At the r²SCAN level, Ti$_{4}$VBi$_{2}$ (I4/mcm) shows a shear modulus of 42 GPa and a Young's modulus of 105 GPa.
At the GGA-PBEsol level, In2Ga5N4As3 (Cm) shows an energy of formation of -0.13 eV/atom.
According to r2SCAN+rVV10, C$_{5}$H$_{10}$Cl$_{2}$CuN$_{4}$ (P$\bar{1}$) has an elastic constant (C11) of 19.3 GPa, an elastic constant (C12) of 9.4 GPa, an elastic constant (C13) of 8.7 GPa, an elastic constant (C22) of 20.6 GPa, an elastic constant (C23) of 13.8 GPa and an elastic constant (C33) of 24.3 GPa.
According to PET-MAD-S 1.6 (machine-learned potential), Ca$_{\mathrm{La}}$ in LaCu$_{2}$Zn$_{4}$ (I4/mmm) (1 of 4 replaced) has a substitution energy of 0.28 eV.
According to r2SCAN+rVV10, CuSbTe$_{2}$ (copper antimony ditelluride) (Pnma) has a density of 6.40 g/cm³, an energy above competing phases of 22 meV/atom and a cohesive energy of 3.07 eV/atom.
According to LDA, Ca$_{2}$MnO$_{3}$ (Immm) has a volume of 12.1 Å³/atom.
According to r²SCAN, Ca$_{2}$AgZn$_{3}$Al$_{4}$ (P$\bar{4}$m2) has an elastic constant (C11) of 109 GPa, an elastic constant (C12) of 31.3 GPa, an elastic constant (C13) of 52.8 GPa, an elastic constant (C33) of 108 GPa, an elastic constant (C44) of 37.1 GPa and an elastic constant (C66) of 36.1 GPa.
According to r²SCAN, Hf$_{4}$Mn (I4/m) has a bulk modulus of 120 GPa.
At the r²SCAN level, ScTa3C4 (Cmmm) shows a bulk modulus of 296 GPa.
According to r²SCAN, VMnRu (I4mm) has a plasma frequency of 3.17 eV, a rms Fermi velocity of 2.24 ×10⁵ m/s, a resistivity times mean free path of 13.1 ×10⁻¹⁶ Ω m², a lowest plasma frequency of 2.30 eV, a highest plasma frequency of 3.52 eV and a resistivity times mean free path along best axis of 10.4 ×10⁻¹⁶ Ω m².
At the HSE level, In$_{2}$CrZr$_{2}$S$_{6}$ (C2/m) shows an electronic permittivity of 9.50, a refractive index of 3.08, a birefringence of 0.289, a reflectance below the gap of 0.260 and an electronic polarisability of 46.1 Å³ per formula unit.
At the r²SCAN level, CaNi$_{2}$In$_{2}$ (C2/m) shows a field gradient Vzz (Ca) of -3.83 ×10²¹ V/m², a field gradient's asymmetry (Ca) of 0.73, a quadrupole coupling size (Ca) of 3.78 MHz, a highest NQR line (Ca) of 0.765 MHz, a field gradient Vzz (Ni) of 1.40 ×10²¹ V/m² and a field gradient's asymmetry (Ni) of 0.24.
At the HSE level, NaClF6 (R-3) shows a density of 2.682 g/cm³, a mean distance to the nearest neighbour of 1.875 Å, a lattice constant c of 6.488 Å and a mean distance from the Na site to its 12 nearest neighbours of 2.779 Å.
At the r2SCAN+D3(BJ) level, Y$_{4}$RuIr$_{2}$(10$\bar{1}$1) surface (R$\bar{3}$m) (8.1 Å thick film) shows a work function of 2.66 eV.
According to r²SCAN, Hf$_{6}$CuTe$_{2}$ (P$\bar{6}$2m) has a resistivity times mean free path along worst axis of 113 ×10⁻¹⁶ Ω m².
According to HSE, Ta$_{2}$PdS$_{6}$ (C2/m) has a calculated band gap of 0.31 eV. In the lab, Ta2PdS6 (C2/m) shows a band gap of 0.82 eV (nanostructure, 3 layers).
At the HSEsol level, a sheet of SnGeBi4Se8 (+4% biaxial strain in its plane) shows a calculated band gap of 0.00 eV.
At the ωB97X level, Ba2SeH2 (I4/mmm) (+1.6% uniaxial strain along [100]) shows a calculated smallest direct gap of 7.582 eV.
At the r2SCAN, against HSE06's band edges level, N$_{\mathrm{i}}$ in rutile tin(IV) oxide (P4$_{2}$/mnm) shows a defect's donor level, below the conduction-band bottom of 0.84 eV and a defect's acceptor level, above the valence-band top of 2.62 eV.
According to HSE, BaSr$_{2}$InO (P4/mmm) has a density of states within about 0.2 eV of the Fermi level of 0.716 states/eV per atom, an elastic constant C11 of 46.05 GPa, an elastic constant C12 of 49.39 GPa, an elastic constant C13 of 19.80 GPa, an elastic constant C33 of 65.48 GPa and an elastic constant C44 of 29.81 GPa.
At the r²SCAN level, Ni$_{3}$Pt (P4/mmm) shows a log moment slope with log volume of 1.08 and a hydrostatic bulk modulus of 221 GPa.
According to r2SCAN+SOC, MgLaCd2 (Fm-3m) has a density of states within about 0.2 eV of the Fermi level of 0.391 states/eV per atom and a mean Fermi velocity of 7.441 10⁵ m/s.
At the LDA level, VGe2 (Fmmm) shows a density of states within about 0.4 eV of the Fermi level of 0.489 states/eV per atom.
At the r²SCAN level, NaAgBe2F6 (C2/c) shows a nearest neighbours (Be–F) of 1.51 Å, a nearest neighbours (Na–F) of 2.24 Å and a nearest neighbours (Ag–F) of 2.39 Å.